Formula, Space group, Case, measured, Method, Remark, Result
Ba2LaBiO6 (barium lanthanum bismuth oxide), C2/m, -, -, HSE06, without LO-TO splitting, highest zone-center phonon 666 cm⁻¹
TaNb12Sb3 (tantalum niobium antimonide), Pmmm, -, -, r²SCAN, -, absorption of a small sphere in water (400 to 700 nm) 11 μm²/μm³; absorption of a small sphere in water (700 to 1350 nm) 3.4 μm²/μm³
AsTeS2, P1, -, -, r2SCAN and r2SCAN+rVV10, -, largest Pockels coefficient 10.7 pm/V; largest n3r 327 pm/V; largest n3r over the permittivity along the field 29.8 pm/V
monoclinic zirconium oxide, -, pair made of a F-on-O substitution and a Cl-on-O substitution, -, r²SCAN, -, binding energy (positive if they attract) (Cl_O(+1) + F_O(+1) → Cl_O–F_O(+2)) 0.04 eV; binding energy (positive if they attract) (Cl_O(0) + F_O(+1) → Cl_O–F_O(+1)) 0.18 eV
C12H18BaN8O10, C2, electrons in the conduction band, -, r2SCAN+SOC, "The electrons are so heavy that they may hop rather than move in bands, which the calculation assumes", Seebeck coefficient at 300 K (doping 1e+18 per cm³) -723 μV/K; Seebeck coefficient at 300 K (doping 1e+19 per cm³) -524 μV/K; Seebeck coefficient at 300 K (doping 1e+20 per cm³) -326 μV/K; Seebeck coefficient at 300 K (doping 1e+21 per cm³) -133 μV/K
Cr2AsTe6, P-31m, -, -, r2SCAN+rVV10, -, elastic constant (C11) 97.1 GPa; elastic constant (C12) 28.8 GPa; elastic constant (C13) 32.6 GPa; elastic constant (C33) 67.2 GPa; elastic constant (C44) 16.1 GPa; elastic constant (C15) 9.6 GPa
Hf-Zn-Ga compound Hf2Zn3Ga, Pmm2, -, -, r²SCAN, -, states at the Fermi level 0.39 per eV per atom
Nb2OsB2 (niobium osmium boride), P4/mnc, (111)-oriented surface, -, r²SCAN, -, surface energy 3.06 J/m²
Ag3ReCl7 (silver rhenium chloride), Cm, -, -, r2SCAN+rVV10, -, Curie Weiss temperature -61 K
K2MgGeTe4, I-42m, in the unit cell of K2MgSnTe4, -, HSE06, -, lowest optical phonon at the zone centre (negative if imaginary) 55.26 cm⁻¹
chalcopyrite copper indium selenide, I-42d, structure relaxed at the r²SCAN level, "band gap 1.04 eV (chalcopyrite, single crystal, 300 K, spectroscopic ellipsometry)", HSE06, -, calculated band gap 0.75 eV
Sc6Sn2SiTe3, C2/m, at 1.5 GPa, -, r²SCAN, -, lowest optical phonon at the zone centre (negative if imaginary) 75.67 cm⁻¹
tetragonal pentamolybdenum trisilicide, -, "Mo vacancy (Va_Mo) diffusion, path: the easiest", -, r2SCAN on a learned potential's paths, -, migration barrier 2.04 eV
Sc4SbTe3, I4/mmm, -, -, r2SCAN+rVV10, -, "electrons per atom (filled shells, Te 5s) 1.7; band centre from the Fermi level (filled shells, Te 5s) -12.90 eV; electrons per atom (filled shells, Te 5p) 4.7; band centre from the Fermi level (filled shells, Te 5p) -4.58 eV"
Hf3NbRe3Os, P4mm, -, -, r2SCAN+rVV10, -, volume 16.9 Å³ per atom
SnGe4S3Te2, R3m, biaxially strained by +2.4% in the (0001) plane, -, HSE06, -, calculated smallest direct gap 0.874 eV
mercuric peroxide, Pa-3, under 10 GPa, -, r²SCAN, -, density of states within about 0.4 eV of the Fermi level 0.165 states/eV per atom
fct CoPt, -, "Zr-on-Co substitution, on 1 of 16 sublattice sites", -, PET-OMat-S (machine-learned potential), -, substitution energy -2.18 eV
CaCu6Sb4 (calcium copper antimonide), P-6, -, -, r²SCAN, -, resistivity times mean free path along worst axis 19.5 ×10⁻¹⁶ Ω m²
Ce2HfZrN4 (cerium hafnium zirconium nitride), P2/m, -, -, HSE06, -, calculated band gap 0.00 eV
Na3Mg2H7 (sodium magnesium hydride), I4/mmm, -, -, r²SCAN, -, field gradient Vzz (Mg) 0.054 ×10²¹ V/m²; field gradient's asymmetry (Mg) 0.00; quadrupole coupling size (Mg) 0.258 MHz; highest NQR line (Mg) 0.078 MHz
(11-20)-oriented 3R-copper(I) aluminate surface, -, "CuAlO2 termination above CuAlO2, from the bulk band edges", -, HSE06, -, surface electron affinity 1.86 eV
TaNbSe4 (tantalum niobium selenide), C2/m, -, -, r2SCAN+rVV10, -, formation energy -0.94 eV per atom
Ag2Zn2AlGaS6, P1, -, -, PET-MAD-S 1.6 (machine-learned potential), -, shear modulus (Hill average) 23.56 GPa; Young's modulus (Hill average) 63.24 GPa; Poisson's ratio (Hill average) 0.342; longitudinal speed of sound in a polycrystal 4.818 km/s; transverse speed of sound in a polycrystal 2.360 km/s; elastic Debye temperature 287.0 K